Computed values

formula & symmetry & case & functional & remark & result & experiment \\
\hline
Sc2O3 & R-3c & - & DFT (r2SCAN) & - & vibrational entropy (50 K) 2.0 J/(mol K); vibrational entropy (100 K) 12.5 J/(mol K); vibrational entropy (200 K) 47.5 J/(mol K); vibrational entropy (298 K) 81.0 J/(mol K); vibrational entropy (600 K) 156.0 J/(mol K); vibrational entropy (1000 K) 217.0 J/(mol K) & Sc2O3 (Ia-3): standard entropy = 77 J/(mol K) (298.15 K, evaluated compilation) \\
Nb3AlB8 & P6/mmm, #191 & - & r2SCAN, quasi-harmonic to first order, at constant pressure, with the electrons' part, if any & - & heat capacity at constant pressure at 300 K by r2SCAN 197 J/(mol K) & - \\
NbMnB2 & Pnma, #62 & - & DFT (r2SCAN) & - & energy above hull 88 meV/atom; cohesive energy 6.08 eV/atom; states at Fermi level 0.35 per eV per atom; unenhanced Sommerfeld coefficient 3.32 mJ/(mol K²); density 7.13 g/cm³ & - \\
HfTiGe & I4/mmm & (001) surface, 7.4 Å film & PBEsol+DMFT & - & electronic heat capacity coefficient γ 8.619 mJ/(mol K²) & - \\
YMo6Te8 & R-3, #148 & - & r2SCAN+rVV10 & - & energy above hull 45 meV/atom; cohesive energy 4.48 eV/atom; states at Fermi level 0.55 per eV per atom; unenhanced Sommerfeld coefficient 19.5 mJ/(mol K²); density 7.64 g/cm³; formation energy with spin-orbit coupling -0.450 eV/atom & - \\
Sc2Co3Cu4 & Fmmm & - & DFT (r2SCAN) & - & energy above hull 0.0 meV/atom; cohesive energy 4.43 eV/atom; states at Fermi level 0.47 per eV per atom; unenhanced Sommerfeld coefficient 9.90 mJ/(mol K²); density 7.24 g/cm³ & - \\
VSnS3Se & Ima2, #46 & - & PBEsol+DMFT & - & electronic heat capacity coefficient γ 28.614 mJ/(mol K²) & - \\
Pb2InGaTe5 & Pna21 & - & PET-MAD, harmonic, at constant volume, on a structure that the potential relaxed and DFT didn't & - & harmonic heat capacity at 298 K by a learned potential 219.6 J/(mol K) & - \\
CrCo6Al5 & Cmmm, #65 & - & DFT (r2SCAN) & - & energy above hull 47 meV/atom; cohesive energy 4.55 eV/atom; states at Fermi level 0.47 per eV per atom; unenhanced Sommerfeld coefficient 13.2 mJ/(mol K²); density 6.55 g/cm³ & - \\
Y3Fe2B2N3 & I4/mmm, #139 & - & DFT (r2SCAN) & - & energy above hull 29 meV/atom; cohesive energy 6.11 eV/atom; states at Fermi level 0.28 per eV per atom; unenhanced Sommerfeld coefficient 6.7 mJ/(mol K²); density 6.02 g/cm³ & - \\
Co3TeO8 & P6_3mc, #186 & - & r2SCAN+U & - & vibrational entropy (50 K) 5 J/(mol K); vibrational entropy (100 K) 25 J/(mol K); vibrational entropy (200 K) 89 J/(mol K); vibrational entropy (298 K) 158 J/(mol K); vibrational entropy (600 K) 326 J/(mol K); vibrational entropy (1000 K) 469 J/(mol K) & - \\
amorphous germanium-tellurium (40 at.% Ge and 60 at.% Te) & - & - & r2SCAN+rVV10 & a learned potential made the glass & vibrational entropy at 300 K 5.62 k_B per atom; zero-point energy 20.2 meV/atom & - \\
Nb2MnRh9 & P4/mmm, #123 & - & DFT (r2SCAN) & - & energy above hull 4 meV/atom; cohesive energy 5.88 eV/atom; states at Fermi level 0.73 per eV per atom; unenhanced Sommerfeld coefficient 20.8 mJ/(mol K²); density 11.33 g/cm³ & - \\
Ca4GeS5 & I4, #79 & - & DFT (r2SCAN) & - & isochoric heat capacity (50 K) 54 J/(mol K); isochoric heat capacity (100 K) 142 J/(mol K); isochoric heat capacity (200 K) 212 J/(mol K); isochoric heat capacity (298 K) 231 J/(mol K); isochoric heat capacity (600 K) 245 J/(mol K); isochoric heat capacity (1000 K) 248 J/(mol K) & - \\
ScCu2Ga3 & Immm & - & DFT (r2SCAN) & - & energy above hull 62 meV/atom; cohesive energy 3.73 eV/atom; states at Fermi level 0.32 per eV per atom; unenhanced Sommerfeld coefficient 4.56 mJ/(mol K²); density 6.76 g/cm³ & - \\
Ba3MnNb2O9 & P-3m1, #164 & - & r2SCAN+U & - & volume at 300 K 14.24 Å³/atom; density at 300 K 6.19 g/cm³; static bulk modulus 142 GPa; bulk modulus at 0 K 139 GPa; bulk modulus at 300 K 135 GPa; heat capacity at constant pressure at 300 K 315 J/(mol K) & volume = 13.93 Å³/atom (diffraction), density = 6.337 g/cm³ (perovskite, theoretical density from lattice constants) \\